DFT results

r2SCAN run on cubic Ba₂SrMg (F4̄3m) finished: E_f = 0.0 eV per atom
r²SCAN with HSE06 band edges run on monoclinic GaAl₂P₃ (Cc), Gd_Ga, Δμ at the growth limit of lowest defect ΔH_f finished: charge-state 0 formation energy (E_F at the VB maximum) = 2.28 eV
r²SCAN+rVV10 run on orthorhombic BiSn₂Te₄ (Fdd2) finished: d_NN(Sn–Te) = 2.99 Å, d_NN(Bi–Te) = 3.02 Å
r2SCAN run on tetragonal CaW₂Al₄ (I4/mmm) finished: wavelength of the dip in reflectivity = 420 nm, reflectance R(λ_dip) = 40 %
HSE06 run on rutile titanium dioxide (P4₂/mnm), V_O–Ga_Ti center (remark: sensitive to the host's soft mode) finished: net spin moment at charge +2 = 1 μ_B, net spin moment at charge +1 = 0 μ_B, net spin moment at charge 0 = 1 μ_B
BLYP run on orthorhombic Re₂P (Pnma) finished: G (polycrystalline average) = 152 GPa, effective isotropic Young modulus Y = 378 GPa, polycrystalline Poisson's ratio ν = 0.247, elastic constant C11 = 535 GPa, elastic constant C12 = 176 GPa, elastic constant C13 = 154 GPa
r2SCAN run on tetragonal NbAu₄Zn (P4/mmm) finished: width of the photon-energy range with hyperbolic dispersion = 0.00 eV, mean imaginary part of the interband dielectric function from 800 to 2500 nm = 40
r²SCAN+rVV10 run on monoclinic MnSnS₄ (P2/m) finished: modulus of elasticity in shear = 23.4 GPa, Young's modulus E = 58.1 GPa, ν = 0.24, crystal density = 4.04 g/cm³, hydrostatic bulk modulus = 26.7 GPa, universal elastic anisotropy index = 6.2
r²SCAN with HSE06 band edges run on orthorhombic Hf₂N₂S (Immm), S_N finished: number of unpaired electrons in the +1 charge state = 0.00, number of unpaired electrons in the 0 charge state = 1, number of unpaired electrons in the -1 charge state = 2, number of unpaired electrons in the -2 charge state = 1, number of unpaired electrons in the -3 charge state = 0.00
r²SCAN + spin-orbit coupling run on half-Heusler ErAuSn (F4̄3m), mobile electrons (remark: The undoped crystal's own electrons and holes change the coefficient by 10 μV/K or more up to 10²⁰ per cm³ at 300 K, up to 10²⁰ at 600 K and up to 10²⁰ at 900 K, and the second set's often at heavier doping and lower temperature too. Those values hang on the overlap, and on giving electrons and holes the same relaxation time. r2SCAN can close a real gap. In the DFT code and without spin-orbit coupling, HSE06 gives these bands a gap of 0.20 eV) finished: thermopower at 600 K for a doping level of 1e+18 cm⁻³ = -40 uV/K, thermopower at 600 K for a doping level of 1e+19 cm⁻³ = -48 uV/K, thermopower at 600 K for a doping level of 1e+20 cm⁻³ = -99 uV/K, thermopower at 600 K for a doping level of 1e+21 cm⁻³ = -67 uV/K
r²SCAN+rVV10 run on Cs2NiP2S6 (P21/c) finished: incompressibility = 22 GPa
revPBE+D3 run on CuAl2-type diiron boride finished: spin moment of iron = 1.80 μ_B [measured: ordered moment = 1.9 μB (tetragonal CuAl2-type, for Fe)]
r2SCAN run on cubic ScZrMn₄ (F4̄3m) finished: real part ε_1 of the complex permittivity for 633 nm light = -1.4, imaginary permittivity ε″ at 633 nm = 21
HSE06 run on orthorhombic HfTi₂C (Cmmm) (remark: doubtful: it includes the strain energy of another functional's geometry) finished: E_f = -0.5 eV per atom
r2SCAN run on Hf5Te4 (I4/m) finished: zero-point volume expansion = 0.27 % of volume, V(300 K) = 24.47 Å^3/atom, theoretical density at a temperature of 300 K = 10.58 g/cm³, static bulk modulus B_0 = 83 GPa, 0 K bulk modulus = 82 GPa, 300 K bulk modulus = 80 GPa
r2SCAN run on tetragonal Sc₃ZrCu₂ (P4/mmm) finished: E_f = -0.2 eV per atom